Computed values

## Ti6VNi5 (P2/m, no. 10)
r2SCAN results
Ti 3d PDOS at E_F (states/eV/Ti atom): 0.89
V 3d PDOS at E_F (states/eV/V atom): 0.72
Ni 3d PDOS at E_F (states/eV/Ni atom): 0.45

## VFe5 (P4/mmm)
r2SCAN results
electric field gradient V_zz at V: 0.57 ×10²¹ V/m²
EFG asymmetry (V): 0.00
modulus of the vanadium nuclear quadrupole coupling e²Qq/h: 0.711 MHz
highest NQR transition frequency for V: 0.152 MHz

## TlIrIO6 (P312, no. 149)
r2SCAN results
magnetic moment: 0.00 μB/atom

## Ag2BiAlS4 (Pmn2_1, no. 31)
r2SCAN results
S 3p PDOS per atom integrated over occupied states: 4.8
centre of gravity of the occupied S 3p states with respect to the top of the valence band: -2.82 eV

## BeZrIrAl (P4_2/mmc, no. 131)
r²SCAN-L results
R at 589 nm: 53.18 %
optical constant n at 589 nm: 3.830
absorption index k at 589 nm: 3.064
optical constant n at 193 nm: 1.616
absorption index k at 193 nm: 2.643

## CsBiVI6 (P312, no. 149)
r²SCAN+U+rVV10 results
m_e* in the ab plane: 2.3 m0
m_e* along c: 2.5 m0

## monoclinic Pb3(PO4)2
r2SCAN results
mean atomic volume: 14.3 Å³/atom
measured: volume 15.05 Å³/atom (diffraction)

## ScIn3S6 (R3, no. 146)
r2SCAN results
formation energy from the elements: -1.09 eV/atom

## Ag2Sn (Cmcm)
r2SCAN results
mean atomic volume: 20.1 Å³/atom

## In3Ga2AlSb6 (Pmm2, no. 25)
r2SCAN results
formation energy from the elements: -0.22 eV/atom

## wurtzite MgSe(21-30) (P6_3mc, no. 186), terminated by MgSe over MgSe, from the bulk band edges
r²SCAN+rVV10 results
E_vac − E_VBM: 6.59 eV

## P63mc GaN(11-20) on Fdd2 TiP2S6(100)
r²SCAN+rVV10 with HSE06 band edges results
valence band step from the substrate to the film: 0.22 eV
conduction band step from the substrate to the film: 1.09 eV

## Ti2Ta8O(0 0 1) (C2/m, no. 12)
r2SCAN results
surface energy per unit area: 1.57 J m⁻²

## Mg2YBiO6 (R3, no. 146), tungsten replacing bismuth (WBi), 1 in every 4 substituted
r2SCAN results
remark: doubtful
total spin moment m_s of the cell: 0.482 μB
largest single-site spin moment (m_max): 0.030 μB

## perovskite NaOsO3
r²SCAN shifted to the HSE06 gap results
index of refraction along a at a wavelength of 589 nm: 5.64
index of refraction for b-polarized light (589 nm): 5.37
real part of the refractive index for E ∥ c at 589 nm: 5.47

## Sr2Ag2BiSb (P-6m2, no. 187)
r²SCAN+rVV10 results
formation energy from the elements: -0.79 eV/atom